Compound, Symmetry, Case, lab value, Method, Remark, Result
Pm-3m TmTl(100) on Fm-3m MgO(100), -, -, -, r²SCAN+rVV10 with HSE06 band edges, this method failed a lab check: a barrier's change between two metals on one substrate; 4f levels left out, Schottky barrier to the conduction band 1.46 eV; Schottky barrier to the valence band 5.23 eV
WN(10-10) [P-6m2]/SnF4(001) [I4/mmm] interface, -, -, -, r²SCAN+rVV10, -, minimum interfacial distance 2.37 Å; interface dipole -1.99 eV
hexagonal Y5ZnSb3, P63/mcm, -, -, r²SCAN+rVV10, -, G 42 GPa; E-modulus 105 GPa
orthorhombic YScZn, Pnma, -, -, r²SCAN, -, LSPR quality factor −ε′/ε″ (λ = 633 nm) 0.06; solar-weighted absorptance of an optically thick sample 44 %; luminous transmittance T_lum for a 10 nm thin film 28 %; spectral width of the hyperbolic regime 0.00 eV; average imaginary part of the interband relative permittivity (800–2500 nm) 39
cubic CuCo4GaS8, F-43m, evaluated at temperature T = 300 K, -, r²SCAN, -, phonon frequency below which 50% of the heat is carried for a grain size of 100 nm 88 cm-1; phonon frequency below which 90% of the heat is carried for a grain size of 100 nm 198 cm-1
triclinic C10H10FNO3S, P-1, -, -, HSE, -, theoretical VBM–CBM gap 2.5 eV
LaBiO3, R3c, temperature: 300, -, Boltzmann equation in the hybrid HSE06, relaxed again to a c axis 6% longer than its try's, "mean phonon thermal conductivity at 300 K from Boltzmann transport with the HSE06 hybrid functional 2.79 W/(m·K); lattice thermal conductivity along the least conductive direction at 300 K (BTE, HSE06) 2.34 W/(m·K); κ_ph anisotropy ratio (max/min, 300 K, HSE06-BTE) 1.29; mean frequency-normalised phonon linewidth at 300 K from HSE06 Boltzmann transport 3.50 %; wave-like tunneling fraction of κ_L at 300 K from the Boltzmann transport equation with HSE06 10.38 %"
MoPt2-type WPt2, -, evaluated at temperature T = 600 K, -, r²SCAN, -, phonon frequency below which 50% of the heat is carried 101 cm-1; phonon frequency below which 90% of the heat is carried 139 cm-1
Cd2O(OH)F, C2/m, -, -, r²SCAN+rVV10, -, bulk modulus K 68 GPa
α-BaZn2As2, Pnma, -, volume 23.19 Å³/atom (diffraction), vdW-DF-cx, -, mean atomic volume 23 A^3/atom
trigonal Mg2In2SeS4, P-3m1, -, -, r²SCAN and r²SCAN+rVV10, -, electronic part of the relative permittivity (ε_el) 5.53; ionic contribution to the dielectric constant 5.35; refractive index 2.35; linear birefringence 0.052; sub-bandgap reflectance 0.163; electronic polarizability 29.6 Å³ per formula unit
monoclinic Tl2CdU2Se6, C2/m, -, -, HSE, -, theoretical VBM–CBM gap 2.0 eV